Calculated properties

We ran PET-OMAD-S (machine-learned potential) on KAuF4 (I4/mcm) (remark: without LO-TO splitting) and found that its top optical phonon is 577 cm⁻¹.
We ran PET-OMAD-S (machine-learned potential) on Heusler TiCu2In (remark: without LO-TO splitting) and found that its top optical phonon is 214 cm⁻¹.
When wurtzite ZnO (P63mc) (-1.6% biaxial strain in the (0001) plane) is calculated with DFT-PBEsol (remark: without LO-TO splitting), the top optical phonon is 554 cm⁻¹. Experimentally, unstrained ZnO (P63mc) has a highest zone-centre phonon of 551.7 cm⁻¹ (single crystal, 10 K, inelastic neutron scattering).
We ran DFT (LDA) on Al2SeS (R3m) (remark: without LO-TO splitting) and found that its top optical phonon is 481 cm⁻¹.
We ran PET-OMAD-S (machine-learned potential) on MoSiC2 (P63mc) (remark: without LO-TO splitting) and found that its top optical phonon is 782 cm⁻¹.
We ran r²SCAN+rVV10 on Ba3Pb6As4S15 (R3m) (remark: without LO-TO splitting) and found that its top optical phonon is 364 cm⁻¹.
We ran r²SCAN+rVV10 on an isolated sheet of AlN (+1.6% biaxial strain in its plane) (remark: without LO-TO splitting) and found that its top optical phonon is 833 cm⁻¹.
When alpha-LaC2 (at 4 GPa) is calculated with DFT-PBEsol (remark: without LO-TO splitting), the top optical phonon is 1665 cm⁻¹.
When B2 ScAg (Pm-3m) (+1% uniaxial strain along [001]) is calculated with DFT-PBEsol (remark: without LO-TO splitting), the top optical phonon is 167 cm⁻¹.
When KF (Fm-3m) (at 10 GPa) is calculated with PET-OMAD-S (machine-learned potential) (remark: without LO-TO splitting), the top optical phonon is 279 cm⁻¹. Experiment gives KF (Fm-3m) at ambient pressure a highest zone-centre phonon of 185.8 cm⁻¹.
We ran DFT-PBEsol on B2NP (P3m1) (at 4.5 GPa) (remark: without LO-TO splitting) and found that its top optical phonon is 980 cm⁻¹.
We ran SevenNet-l3i5 (machine-learned potential) on HfZrCN (P3m1) (remark: without LO-TO splitting) and found that its top optical phonon is 720 cm⁻¹.
We ran DFT-PBEsol on L11 NiCu (R-3m) (remark: without LO-TO splitting) and found that its top optical phonon is 296 cm⁻¹.
We ran PET-OMAD-S (machine-learned potential) on wurtzite ZnS (P63mc) (remark: without LO-TO splitting) and found that its top optical phonon is 337 cm⁻¹. Experimentally, ZnS (F-43m) has a highest zone-centre phonon of 277 cm⁻¹ (Raman scattering at room temperature).
When ordered Hf0.5Ti0.5N (R3m) is calculated with DFT-PBEsol (remark: without LO-TO splitting), the top optical phonon is 552 cm⁻¹.
We ran PET-MAD-S 1.6 (machine-learned potential) on ZrNiSn half-Heusler (remark: without LO-TO splitting) and found that its top optical phonon is 221 cm⁻¹.
We ran PET-OMat-S (machine-learned potential) on PdAgSn2 (P-3m1) (remark: without LO-TO splitting) and found that its top optical phonon is 169 cm⁻¹.
When BaHgO2 (P63/mmc) is calculated with hybrid DFT (HSE06) (remark: without LO-TO splitting), the top optical phonon is 727 cm⁻¹.
When PbSb2O6-type CaSb2O6 is calculated with DFT-PBEsol (remark: without LO-TO splitting), the top optical phonon is 647 cm⁻¹.
We ran DFT-PBEsol on CsCl-type LaTl (remark: without LO-TO splitting) and found that its top optical phonon is 76 cm⁻¹.
We ran DFT-PBEsol on ZnSe (remark: without LO-TO splitting) and found that its top optical phonon is 210 cm⁻¹. Experimentally, ZnSe (F-43m) has a highest zone-centre phonon of 207 cm⁻¹ (zincblende, Raman scattering).
When NaCl-type SnAs (at 4.5 GPa) is calculated with PET-MAD-S 1.6 (machine-learned potential) (remark: without LO-TO splitting), the top optical phonon is 82 cm⁻¹.
We ran DFT (r2SCAN) on YPS (Pnma) (remark: without LO-TO splitting) and found that its top optical phonon is 420 cm⁻¹.
When Hf2AlNbN4 (I-4m2) is calculated with DFT-PBEsol (remark: without LO-TO splitting), the top optical phonon is 658 cm⁻¹.